r²SCAN+U predicts that Li3FeNbO5 [Cm] has a mean atomic volume of 9.6 Å3/atom.
EAM (force field) gives AgAl [Pmmn] (remark: doubtful: it relaxed to a cell whose proportions differ from the given one's by over 8%) a mean atomic volume of 16.7 Å3/atom. As measured, AgAl (R-3m) has a volume of 17.18 Å³/atom (diffraction).
DFT (PBE) gives A15 V3Si [Pm-3n] (at 9 GPa) a mean atomic volume of 12.5 Å3/atom. Experiment gives V3Si (Pm-3n) at ambient pressure a volume of 13.24 Å³/atom (diffraction).
DFT (PBE) predicts that TiVS₂ [P-3m1, #164] has a mean atomic volume of 14.2 Å3/atom.
r2SCAN meta-GGA gives Ca₂MnAs₂ [Cmc2₁, #36] a mean atomic volume of 24.4 Å3/atom.
r2SCAN meta-GGA gives AlZrO₂N [R3m, #160] a mean atomic volume of 11.2 Å3/atom.
r²SCAN+rVV10 predicts that KTcBr₅ [C2/m, #12] has a mean atomic volume of 29.7 Å3/atom.
PBE+U gives LiMn₂Cr₃O₈ [R3m, #160] a mean atomic volume of 10.8 Å3/atom.
r²SCAN+rVV10 predicts that LiSrPo₃ [C222₁, #20] has a mean atomic volume of 32.9 Å3/atom.
r²SCAN+rVV10 gives Ca₂BrCl₃ [C2, #5] a mean atomic volume of 27.2 Å3/atom.
EAM (force field) predicts that D022 TaAl3 [I4/mmm] has a mean atomic volume of 16.8 Å3/atom. As measured, it has a volume of 15.75 Å³/atom (293 K, diffraction).
DFT (PBEsol) gives VW₃ [Fm-3m, #225] a mean atomic volume of 15.0 Å3/atom.